Computed values

At the r²SCAN level, Y₂PS in No. 123 shows an incompressibility of 96 GPa. According to r²SCAN+rVV10, C6H4CuN6O2 in P21/m has an incompressibility of 25 GPa. At the r²SCAN+U level, CoAl4B2O10 in P21/c shows an incompressibility of 232 GPa. According to SevenNet-l3i5 (machine-learned potential), Na₆PNbS₈ in No. 115 has an incompressibility of 7 GPa. According to r²SCAN+rVV10, Ti₂TeSe₆ in No. 12 has an incompressibility of 33 GPa. At the GGA-PBEsol level, K2Pt8Ge in Amm2 shows an incompressibility of 147 GPa. At the r²SCAN+rVV10 level, C₄H₁₀I₃NZr in No. 2 shows an incompressibility of 8 GPa. At the MACE-MPA-0 (machine-learned potential) level, AuPdCuSn in No. 119 shows an incompressibility of 111 GPa. According to r²SCAN, SrRuPF in P4/nmm has an incompressibility of 94 GPa. Experimentally, SnS (Pnma) has a bulk modulus of 36.6 GPa (synchrotron powder XRD under pressure). According to r²SCAN+rVV10, α-SnS has an incompressibility of 33 GPa. According to r²SCAN, La₅Pt₄Au in No. 71 has an incompressibility of 75 GPa. At the r²SCAN level, InAl₃As₄ in No. 139 shows an incompressibility of 84 GPa. According to r²SCAN+rVV10, CsNbCl6 in C2/c has an incompressibility of 15 GPa. At the r²SCAN level, Ag₅ZnIn in No. 123 shows an incompressibility of 87 GPa. According to r²SCAN, Pd₃In₈Ga in No. 221 has an incompressibility of 76 GPa. According to HSE, In₄NP₂Bi in No. 25 has an incompressibility of 66 GPa. At the r²SCAN level, Ti₅Co₄Al in No. 123 shows an incompressibility of 150 GPa. At the r²SCAN level, Cu₂InS₃ in No. 43 shows an incompressibility of 78 GPa. Experiment gives GeTe (R3m) a bulk modulus of 36.7 GPa (resonant ultrasound spectroscopy at room temperature). At the r²SCAN+rVV10 level, GeTe in Pmmn shows an incompressibility of 36 GPa. At the r²SCAN level, TaMoRe2 in Fm-3m shows an incompressibility of 312 GPa. At the r²SCAN level, LaRh3O6 in C2/m shows an incompressibility of 140 GPa. According to r²SCAN, ZrPdSi in Pnma has an incompressibility of 172 GPa. According to r²SCAN+rVV10, GeSi₄ in No. 92 has an incompressibility of 90 GPa. At the r²SCAN level, La₂MnN₂ in No. 139 shows an incompressibility of 106 GPa. According to r²SCAN, K2LaNb5O15 in P4/mbm has an incompressibility of 168 GPa. According to r²SCAN, Na2In2Bi2Sb5As in Pm has an incompressibility of 21 GPa. According to r²SCAN, Y₃IrAl₃SnGe in No. 174 has an incompressibility of 95 GPa. According to LDA, NaRuS₂ in No. 164 has an incompressibility of 78 GPa. At the r²SCAN level, CaAg(SO₄)₂ in No. 2 shows an incompressibility of 32 GPa. According to r²SCAN, Cu4Au3Zn2 in P-1 has an incompressibility of 147 GPa. According to EAM (force field), NiAu₂Ag in No. 8 has an incompressibility of 150 GPa. According to r²SCAN, Ti₅In in No. 65 has an incompressibility of 108 GPa.